Calculated properties

1. m-hafnium oxide, Ba-Ca pair ($\mathrm{Ba_{Hf}}$–$\mathrm{Ca_{Hf}}$): DFT-r2SCAN (remark: the host may rearrange around Ba_Hf–Ca_Hf(-2)) transition level (-2/-4) above E$_v$ 1.53 eV
2. cesium calcium phosphate (CsCaPO$_4$) in P2$_1$/m: DFT-r2SCAN E$_g$ (r2SCAN, no SOC) 5.70 eV
3. C$_{34}$H$_{32}$CoN$_6$O$_6$ in P-1: r2SCAN+rVV10 shifted to the HSE06 gap static refractive index n(0) 1.80, clamped-ion dielectric permittivity ε(∞) 3.23, real part of the complex refractive index at 589 nm 1.94, optical anisotropy Δn in the long-wavelength limit 0.258, birefringence (λ = 589 nm) 0.514, optical absorption edge at 1 μm⁻¹ (direct transitions only) 2.25 eV
4. BiSn$_2$Ga in R3m: r2SCAN+rVV10 formation energy 0.13 eV/atom
5. TlBeMnTe3 in Cmcm: DFT-HSE06 calculated band-gap energy 0.00 eV
6. CoMgB$_4$ in Pbam: DFT-r2SCAN imaginary dielectric function ε$_2$ (interband only) at 0.5 eV 12, imaginary dielectric function ε$_2$ (interband only) at 0.75 eV 14, imaginary dielectric function ε$_2$ (interband only) at 1 eV 13, imaginary dielectric function ε$_2$ (interband only) at 1.25 eV 14, imaginary dielectric function ε$_2$ (interband only) at 1.5 eV 12, imaginary dielectric function ε$_2$ (interband only) at 2 eV 15
7. VZrSi in P4/nmm: DFT-r2SCAN imaginary dielectric function ε$_2$ (interband only) at 0.5 eV 47, imaginary dielectric function ε$_2$ (interband only) at 0.75 eV 34, imaginary dielectric function ε$_2$ (interband only) at 1 eV 31, imaginary dielectric function ε$_2$ (interband only) at 1.25 eV 32, imaginary dielectric function ε$_2$ (interband only) at 1.5 eV 29, imaginary dielectric function ε$_2$ (interband only) at 2 eV 23
8. CrGaInF$_6$ in C2, evaluated at temperature T = 300 K: r2SCAN+U cutoff frequency for 50% of the phonon heat transport in 100 nm grains 41 cm⁻¹, cutoff frequency for 90% of the phonon heat transport in 100 nm grains 270 cm⁻¹
9. AlScAg$_2$STe$_3$ in P1: MACE-MPA-0 (machine-learned potential) formation energy -0.62 eV/atom
10. CsLiZrSe3 in P21/m: r2SCAN+rVV10 shifted to the HSE06 gap calculated excess of the optical onset over the energy gap 0.22 eV, optical absorption edge at 10 μm⁻¹ (direct transitions only) 2.90 eV, direct-transition absorption coefficient α(589 nm) 3.7 per μm, ideal PCE at 0.5 μm absorber thickness (direct transitions only) 20.8 %
11. silicon disulfide (SiS$_2$) in P2$_1$/c, S self-interstitial: r2SCAN+rVV10 with HSE06 band edges unpaired electron number in the q = +1 state 1, unpaired electron number in the q = 0 state 0.00, unpaired electron number in the q = -2 state 0.00
12. indium (In) in P6$_3$/mmc: DFT-r2SCAN average QTAIM atomic volume of In 26.3 Å3
13. Y3Fe8Co in R-3m: DFT-r2SCAN calculated band-gap energy 0.00 eV
14. HgGd in Pm-3m: DFT-r2SCAN magnetic moment on the gadolinium atom 7.36 μB, magnetic moment on the mercury atom 0.05 μB
15. monoclinic GaTe in C2/m: DFT-HSE06 (remark: without LO-TO splitting) highest optical phonon frequency at Γ 284 cm⁻¹ [experiment: highest zone-centre phonon 284 cm⁻¹ (Raman scattering)]
16. PdNiCo$_4$Zr$_4$ in Pmmn, superlattice, 2/2 stacking: MGGAC DOS within ~0.4 eV of E$_F$ 0.940 states/eV per atom
17. RhRuO4 in I41md: DFT-r2SCAN perceptual lightness L* 61, CIELAB red-green coordinate a* 9, CIELAB b* 5, CIELAB chroma 10
18. Nb$_2$Ta$_3$Ti in Cmmm: DFT-r2SCAN abs(m$_{spin}$) on Ti (SOC) 0.63 μB
19. BiY$_2$Tl$_3$Se$_6$ in C2/m: r2SCAN+rVV10 hole effective mass at 5° from the c* axis 0.24 m₀, effective mass of holes at 5° to the a-axis 0.48 m₀, hole effective mass along the b axis 0.52 m₀
20. SnMgCaO$_4$ in Imma: DFT-r2SCAN ΔE$_{hull}$ 68 meV per atom, E$_{coh}$ 5.20 eV/atom, calculated density 4.48 g/cm^3, ΔE$_f$ with SOC -2.564 eV/atom
21. pyrochlore Mn$_2$Sc$_2$O$_7$, Cr substituting for Mn, 1 of 8 replaced: DFT-PBEsol total spin moment m$_s$ of the cell 23 μB, largest local magnetic moment (spin contribution) 2.554 μB
22. Ta$_6$Sr$_3$Si$_4$O$_{26}$ in P-62m, Ta on the Si site: r2SCAN with HSE06 band edges (remark: further charges may be stable) unpaired electron number in the q = +1 state 0.00, unpaired electron number in the q = 0 state 1
23. ZrCoBi in F-43m, at 600 K: DFT-r2SCAN κ$_{lat}$ 8.2 W m⁻¹ K⁻¹, monoisotopic lattice thermal conductivity 8.3 W m⁻¹ K⁻¹, lattice thermal conductivity at a grain size of 100 nm 6.0 W m⁻¹ K⁻¹, lattice contribution to the thermal diffusivity 4.0 mm²/s, constant-volume volumetric heat capacity ρc_v 2.07 MJ/(m³ K), heat-capacity-weighted relative anharmonic linewidth (% of phonon frequency) 1.1
24. Mo$_7$VPd$_4$N$_6$(0001) slab in R3m: DFT-r2SCAN surface formation energy 1.48 J m-2
25. AlGa$_5$Mn$_6$ in Cmmm: DFT-r2SCAN Mn 3d orbital occupancy per atom 5.7, centroid of the occupied Mn 3d PDOS (E$_F$ = 0) -2.52 eV, Ga 4s orbital occupancy per atom 1.1, centroid of the occupied Ga 4s PDOS (E$_F$ = 0) -7.23 eV, Ga 4p orbital occupancy per atom 2.6, centroid of the occupied Ga 4p PDOS (E$_F$ = 0) -3.81 eV
26. PtCa$_6$I$_{10}$ in P-1: r2SCAN+rVV10 net spin moment 0.00 μB per atom
27. Zr6CoSi2 in P-62m: DFT-r2SCAN G-modulus 54.7 GPa, Young's modulus of elasticity 144 GPa, Poisson's coefficient ν 0.31, calculated density 6.37 g/cm^3, hydrostatic bulk modulus 126 GPa, universal anisotropic index 0.95
28. GaPdRhZr in I-4m2: DFT-r2SCAN volume-normalized absorption cross section of a small nanosphere in water (400–700 nm) 10 μm²/μm³, volume-normalized absorption cross section of a small nanosphere in water (700–1350 nm) 3.8 μm²/μm³
29. Y4Cu3Ag in Pmmm: DFT-r2SCAN yttrium 4d density of states at the Fermi energy per eV per yttrium atom 0.72, copper 3d density of states at the Fermi energy per eV per copper atom 0.091, silver 4d density of states at the Fermi energy per eV per silver atom 0.053
30. ZnLa$_3$ in Immm: DFT-r2SCAN imaginary dielectric function ε$_2$ (interband only) at 3 eV 8.6, imaginary dielectric function ε$_2$ (interband only) at 5 eV 4.1
31. beta-molybdenum disilicide: DFT-r2SCAN electron effective mass m* 0.45 m₀
32. Ti8ON3 in C2/m: DFT-r2SCAN elastic stiffness constant C$_{11}$ 411 GPa, elastic stiffness constant C$_{12}$ 90.2 GPa, elastic stiffness constant C$_{13}$ 91.4 GPa, elastic stiffness constant C$_{22}$ 395 GPa, elastic stiffness constant C$_{23}$ 75.6 GPa, elastic stiffness constant C$_{33}$ 404 GPa